B1 MnO: theory against experiment

Density: calculated: r2SCAN+U 5.38 g/cm³; DFT-HSE06 5.43 g/cm³; r2SCAN+rVV10 5.53 g/cm³; r2SCANh 5.47 g/cm³; r2SCAN+U+rVV10 5.43 g/cm³; PBE+U 5.14 g/cm³; DFT-r2SCAN 5.48 g/cm³; PBE0 5.42 g/cm³ | lab: 5.36 g/cm³ (manganosite); 5.39 g/cm³ (single crystal, 298 K); 5.365 g/cm³ (rock salt, 298 K, X-ray)
Electronic dielectric constant: calculated: HSE06 with independent particles, by independent particles on HSE06's bands 4.16; r2SCAN+U and HSE06 4.6; r2SCAN+U shifted to the HSE06 gap 4.34; DFT-HSE06 4.6 | lab: 4.85 (rocksalt, single crystal, infrared reflectivity up to 8000 cm-1); 4.95 (experimental column of Table I); 4.87 (295 K, infrared reflectivity)
Grüneisen parameter at 300 K: calculated: a learned potential, quasi-harmonic to first order, on a structure that the potential relaxed and DFT didn't 1.71 | lab: 1.542 (rock salt, 280 K, pulse ultrasonics); 1.51 (300 K); 1.498 (rock salt, 296 K, pulse ultrasonics)
Formation energy: calculated: DFT-PBEsol -1.195 eV/atom; BEEF-vdW -1.476 eV/atom; PBE0 -1.912 eV/atom; r2SCAN0 -2.134 eV/atom; DFT-HSE06 -1.893 eV/atom; LAK -1.974 eV/atom; DFT (LDA) -1.19 eV/atom; r2SCAN+U+rVV10 -1.976 eV/atom; DFT-PBE -1.255 eV/atom; revPBE -1.224 eV/atom; vdW-DF3-opt2 -1.4 eV/atom; DFT-r2SCAN -1.873 eV/atom; rev-vdW-DF2 -1.388 eV/atom; PET-OMATPES (a learned potential that was trained on r2SCAN), at its own relaxed structure and not DFT's -1.902 eV/atom | lab: -385.1 kJ/mol, or -1.996 eV/atom (formation enthalpy, cubic, 298 K); -385.22 kJ/mol, or -1.9963 eV/atom (formation enthalpy, manganosite, 298 K, calorimetry)
Cohesive energy: calculated: DFT-r2SCAN 4.91 eV/atom; r2SCAN+rVV10 5.07 eV/atom; RPA, on the r2SCAN+U structure 4.44 eV/atom | lab: 915.1 kJ/mol, or 4.742 eV per atom (298.15 K, atomisation enthalpy at 298 K); 918.8 kJ/mol, or 4.7614 eV per atom (atomization enthalpy from thermochemical formation enthalpies)
Curie-Weiss temperature: calculated: DFT-r2SCAN -582 K; r2SCAN+U fit to orders -407 K | lab: -610 K (fcc); -548 K
LO phonon: calculated: PBE+U 500 cm⁻¹; PBE0 545 cm⁻¹; DFT-PBEsol 428 cm⁻¹; BLYP 413 cm⁻¹; B3LYP 525 cm⁻¹; PBEsol+U, on the crystal relaxed again in that, with a U of 3.9 eV on Mn 513 cm⁻¹; PBEsol+U, on the crystal relaxed again in that 507 cm⁻¹; r2SCAN+U, with HSE06's ε∞ 541 cm⁻¹; HSEsol 549 cm⁻¹; DFT-HSE06 542 cm⁻¹; revPBE 427 cm⁻¹; DFT (LDA) 412 cm⁻¹; RPBE 427 cm⁻¹ | lab: 550 cm⁻¹ (rocksalt, 298 K, IR reflectance); 552 cm⁻¹ (infrared reflectivity oscillator fit); 570 cm⁻¹ (reflectance)
Lattice constant a: calculated: MS2 4.408 Å; DFT-HSE06 4.428 Å; r2SCANh 4.415 Å; BEEF-vdW 4.484 Å; r2SCAN+U 4.442 Å; r2SCAN+rVV10 4.399 Å; SCAN 4.408 Å; r2SCAN+D4 4.403 Å; vdW-DF2 4.521 Å; LAK 4.462 Å; DFT-r2SCAN 4.415 Å; PBE+U 4.51 Å; HSEsol 4.385 Å; PBE0 4.429 Å | lab: 4.435 Å (face-centred cubic); 4.434 Å (NaCl type, 298 K); 4.43 Å (NaCl type, 298 K, neutron diffraction)
Poisson's ratio: calculated: r2SCAN+U 0.31 | lab: 0.302 (350 K, isotropic, derived from measured elastic moduli)
Heat capacity at 300 K: calculated: a learned potential, quasi-harmonic to first order, at constant pressure, on a structure that the potential relaxed and DFT didn't 43.2 J/(K mol MnO) | lab: 45.4 J/(mol K) (heat capacity, 298.15 K, evaluated compilation); 44.1 J/(mol K) (heat capacity, 298 K); 45.44 J/(mol K) (heat capacity, manganosite, 298 K); 44.1 J/(mol K) (heat capacity, rock-salt, 298 K)